Mg3RhIr2In3 (space group P-62m)
functional: DFT-r2SCAN
energy above the convex hull: 81 meV atom⁻¹
atomisation energy per atom: 3.92 eV atom⁻¹
Fermi-level density of states: 0.37 per eV per atom
unenhanced Sommerfeld coefficient γ: 7.92 mJ/(mol K²)
ρ_calc: 9.42 g/cm3
formation enthalpy with spin-orbit coupling: -0.355 eV atom⁻¹

ScCo2P2 (space group P-3m1)
functional: DFT-r2SCAN
energy above the convex hull: 66 meV atom⁻¹
atomisation energy per atom: 4.98 eV atom⁻¹
Fermi-level density of states: 0.61 per eV per atom
unenhanced Sommerfeld coefficient γ: 7.20 mJ/(mol K²)
ρ_calc: 5.37 g/cm3

Cr3RuN (space group Pm-3m)
functional: DFT-r2SCAN
energy above the convex hull: 192 meV atom⁻¹
atomisation energy per atom: 4.46 eV atom⁻¹
Fermi-level density of states: 0.93 per eV per atom
unenhanced Sommerfeld coefficient γ: 10.95 mJ/(mol K²)
ρ_calc: 7.63 g/cm3

RbFe2Cl8 (space group C2/m)
functional: r²SCAN+U+rVV10
energy above the convex hull: 98 meV atom⁻¹
Fermi-level density of states: 0.11 per eV per atom
unenhanced Sommerfeld coefficient γ: 2.9 mJ/(mol K²)
ρ_calc: 2.51 g/cm3

Cs2Sn2As2Se (space group C2/m)
functional: r²SCAN+rVV10
energy above the convex hull: 112 meV atom⁻¹
atomisation energy per atom: 3.06 eV atom⁻¹
Fermi-level density of states: 0.24 per eV per atom
unenhanced Sommerfeld coefficient γ: 3.92 mJ/(mol K²)
ρ_calc: 4.76 g/cm3
formation enthalpy with spin-orbit coupling: -0.581 eV atom⁻¹

MgNi3In2 (space group P6/mmm)
functional: DFT-r2SCAN
energy above the convex hull: 46 meV atom⁻¹
atomisation energy per atom: 3.57 eV atom⁻¹
Fermi-level density of states: 0.44 per eV per atom
unenhanced Sommerfeld coefficient γ: 6.24 mJ/(mol K²)
ρ_calc: 7.14 g/cm3

Hf5Ru3 (space group P4/mmm)
functional: DFT-r2SCAN
energy above the convex hull: 45 meV atom⁻¹
atomisation energy per atom: 6.94 eV atom⁻¹
Fermi-level density of states: 0.61 per eV per atom
unenhanced Sommerfeld coefficient γ: 11.52 mJ/(mol K²)
ρ_calc: 13.78 g/cm3
formation enthalpy with spin-orbit coupling: -0.611 eV atom⁻¹

Y3HfRu4 (space group R-3m)
functional: DFT-r2SCAN
energy above the convex hull: 40 meV atom⁻¹
atomisation energy per atom: 5.91 eV atom⁻¹
Fermi-level density of states: 0.54 per eV per atom
unenhanced Sommerfeld coefficient γ: 10.16 mJ/(mol K²)
ρ_calc: 9.42 g/cm3
formation enthalpy with spin-orbit coupling: -0.425 eV atom⁻¹

V6FeCo (space group I4/mmm)
functional: DFT-r2SCAN
energy above the convex hull: 33 meV atom⁻¹
atomisation energy per atom: 4.77 eV atom⁻¹
Fermi-level density of states: 0.61 per eV per atom
unenhanced Sommerfeld coefficient γ: 11.44 mJ/(mol K²)
ρ_calc: 6.93 g/cm3

Ca2LaMn2O7 (space group Cmcm)
functional: r²SCAN+U
energy above the convex hull: 3 meV atom⁻¹
Fermi-level density of states: 0.05 per eV per atom
unenhanced Sommerfeld coefficient γ: 1.4 mJ/(mol K²)
ρ_calc: 5.14 g/cm3

MgRh2Zn2 (space group P4/mbm)
functional: DFT-r2SCAN
energy above the convex hull: 46 meV atom⁻¹
atomisation energy per atom: 3.53 eV atom⁻¹
Fermi-level density of states: 0.30 per eV per atom
unenhanced Sommerfeld coefficient γ: 3.50 mJ/(mol K²)
ρ_calc: 8.25 g/cm3

Ba2RhIr (space group Amm2)
functional: DFT-r2SCAN
energy above the convex hull: 33 meV atom⁻¹
atomisation energy per atom: 4.40 eV atom⁻¹
Fermi-level density of states: 0.51 per eV per atom
unenhanced Sommerfeld coefficient γ: 4.76 mJ/(mol K²)
ρ_calc: 7.71 g/cm3
formation enthalpy with spin-orbit coupling: -0.234 eV atom⁻¹

Y2RhAl3 (space group R-3m)
functional: DFT-r2SCAN
energy above the convex hull: 24 meV atom⁻¹
atomisation energy per atom: 4.83 eV atom⁻¹
Fermi-level density of states: 0.53 per eV per atom
unenhanced Sommerfeld coefficient γ: 7.50 mJ/(mol K²)
ρ_calc: 5.24 g/cm3

CrMn2Co3 (space group Cmmm)
functional: DFT-r2SCAN
energy above the convex hull: 107 meV atom⁻¹
atomisation energy per atom: 4.05 eV atom⁻¹
Fermi-level density of states: 0.54 per eV per atom
unenhanced Sommerfeld coefficient γ: 7.68 mJ/(mol K²)
ρ_calc: 8.14 g/cm3

MgGa4 (space group Imma)
functional: DFT-r2SCAN
energy above the convex hull: 97 meV atom⁻¹
atomisation energy per atom: 2.61 eV atom⁻¹
Fermi-level density of states: 0.37 per eV per atom
unenhanced Sommerfeld coefficient γ: 4.30 mJ/(mol K²)
ρ_calc: 5.59 g/cm3

Mg3Pt2Zn (space group Pnma)
functional: DFT-r2SCAN
energy above the convex hull: 29 meV atom⁻¹
atomisation energy per atom: 3.68 eV atom⁻¹
Fermi-level density of states: 0.30 per eV per atom
unenhanced Sommerfeld coefficient γ: 4.32 mJ/(mol K²)
ρ_calc: 8.71 g/cm3
formation enthalpy with spin-orbit coupling: -0.664 eV atom⁻¹

Sc2PtSi2 (space group P4/mbm)
functional: DFT-r2SCAN
energy above the convex hull: 2 meV atom⁻¹
atomisation energy per atom: 5.73 eV atom⁻¹
Fermi-level density of states: 0.37 per eV per atom
unenhanced Sommerfeld coefficient γ: 4.40 mJ/(mol K²)
ρ_calc: 6.77 g/cm3
formation enthalpy with spin-orbit coupling: -1.116 eV atom⁻¹

BaCa3Ni2 (space group C2/m)
functional: r²SCAN+rVV10
energy above the convex hull: 59 meV atom⁻¹
atomisation energy per atom: 3.12 eV atom⁻¹
Fermi-level density of states: 0.68 per eV per atom
unenhanced Sommerfeld coefficient γ: 9.54 mJ/(mol K²)
ρ_calc: 3.29 g/cm3

Ba3MgGa (space group Cmcm)
functional: r²SCAN+rVV10
energy above the convex hull: 62 meV atom⁻¹
atomisation energy per atom: 2.49 eV atom⁻¹
Fermi-level density of states: 0.62 per eV per atom
unenhanced Sommerfeld coefficient γ: 7.30 mJ/(mol K²)
ρ_calc: 4.05 g/cm3

Ba6RhZn2 (space group P21/c)
functional: DFT-r2SCAN
energy above the convex hull: 52 meV atom⁻¹
atomisation energy per atom: 2.45 eV atom⁻¹
Fermi-level density of states: 0.80 per eV per atom
unenhanced Sommerfeld coefficient γ: 17.01 mJ/(mol K²)
ρ_calc: 4.34 g/cm3

V2Te3 (space group R-3c)
functional: DFT-r2SCAN
energy above the convex hull: 27 meV atom⁻¹
atomisation energy per atom: 3.78 eV atom⁻¹
Fermi-level density of states: 0.74 per eV per atom
unenhanced Sommerfeld coefficient γ: 8.80 mJ/(mol K²)
ρ_calc: 6.39 g/cm3
formation enthalpy with spin-orbit coupling: -0.549 eV atom⁻¹

Hf4RhAl (space group I422)
functional: DFT-r2SCAN
energy above the convex hull: 63 meV atom⁻¹
atomisation energy per atom: 6.18 eV atom⁻¹
Fermi-level density of states: 0.62 per eV per atom
unenhanced Sommerfeld coefficient γ: 8.76 mJ/(mol K²)
ρ_calc: 11.97 g/cm3
formation enthalpy with spin-orbit coupling: -0.438 eV atom⁻¹

HfTiN2 (space group P4/mmm)
functional: DFT-r2SCAN
energy above the convex hull: 46 meV atom⁻¹
atomisation energy per atom: 7.04 eV atom⁻¹
Fermi-level density of states: 0.40 per eV per atom
unenhanced Sommerfeld coefficient γ: 3.76 mJ/(mol K²)
ρ_calc: 9.90 g/cm3
formation enthalpy with spin-orbit coupling: -1.883 eV atom⁻¹

YPd6Sb4 (space group P-6m2)
functional: DFT-r2SCAN
energy above the convex hull: 83 meV atom⁻¹
atomisation energy per atom: 4.11 eV atom⁻¹
Fermi-level density of states: 0.36 per eV per atom
unenhanced Sommerfeld coefficient γ: 9.2 mJ/(mol K²)
ρ_calc: 9.42 g/cm3
formation enthalpy with spin-orbit coupling: -0.571 eV atom⁻¹

Y10Sb3Se7 (space group C2/m)
functional: r²SCAN+rVV10
energy above the convex hull: 8 meV atom⁻¹
atomisation energy per atom: 5.39 eV atom⁻¹
Fermi-level density of states: 0.44 per eV per atom
unenhanced Sommerfeld coefficient γ: 20.6 mJ/(mol K²)
ρ_calc: 5.90 g/cm3
formation enthalpy with spin-orbit coupling: -1.849 eV atom⁻¹

LaNiSi (space group P21/c)
functional: DFT-r2SCAN
energy above the convex hull: 0.0 meV atom⁻¹
atomisation energy per atom: 5.17 eV atom⁻¹
Fermi-level density of states: 0.71 per eV per atom
unenhanced Sommerfeld coefficient γ: 4.98 mJ/(mol K²)
ρ_calc: 6.20 g/cm3
measured: LaNiSi (I41md): Sommerfeld coefficient 8.88 mJ/(mol K²) (from the normal-state heat capacity, on a polycrystal)

CaYCu (space group I4mm)
functional: DFT-r2SCAN
energy above the convex hull: 107 meV atom⁻¹
atomisation energy per atom: 3.42 eV atom⁻¹
Fermi-level density of states: 0.73 per eV per atom
unenhanced Sommerfeld coefficient γ: 5.13 mJ/(mol K²)
ρ_calc: 3.96 g/cm3

Y2AuGa8 (space group P4/mmm)
functional: DFT-r2SCAN
energy above the convex hull: 82 meV atom⁻¹
atomisation energy per atom: 3.54 eV atom⁻¹
Fermi-level density of states: 0.34 per eV per atom
unenhanced Sommerfeld coefficient γ: 8.8 mJ/(mol K²)
ρ_calc: 7.34 g/cm3
formation enthalpy with spin-orbit coupling: -0.422 eV atom⁻¹

La3Ni2Zn2Si4 (space group Immm)
functional: DFT-r2SCAN
energy above the convex hull: 21 meV atom⁻¹
atomisation energy per atom: 4.61 eV atom⁻¹
Fermi-level density of states: 0.57 per eV per atom
unenhanced Sommerfeld coefficient γ: 14.9 mJ/(mol K²)
ρ_calc: 6.03 g/cm3

CrFeAl12 (space group Amm2)
functional: DFT-r2SCAN
energy above the convex hull: 33 meV atom⁻¹
atomisation energy per atom: 3.75 eV atom⁻¹
Fermi-level density of states: 0.27 per eV per atom
unenhanced Sommerfeld coefficient γ: 9.0 mJ/(mol K²)
ρ_calc: 3.39 g/cm3

VPd2Pt (space group I4/mmm)
functional: DFT-r2SCAN
energy above the convex hull: 30 meV atom⁻¹
atomisation energy per atom: 5.00 eV atom⁻¹
Fermi-level density of states: 0.73 per eV per atom
unenhanced Sommerfeld coefficient γ: 6.92 mJ/(mol K²)
ρ_calc: 13.07 g/cm3
formation enthalpy with spin-orbit coupling: -0.354 eV atom⁻¹

PdAsS (space group Pca21)
functional: DFT-r2SCAN
energy above the convex hull: 12 meV atom⁻¹
atomisation energy per atom: 3.71 eV atom⁻¹
Fermi-level density of states: 0.53 per eV per atom
unenhanced Sommerfeld coefficient γ: 3.78 mJ/(mol K²)
ρ_calc: 6.59 g/cm3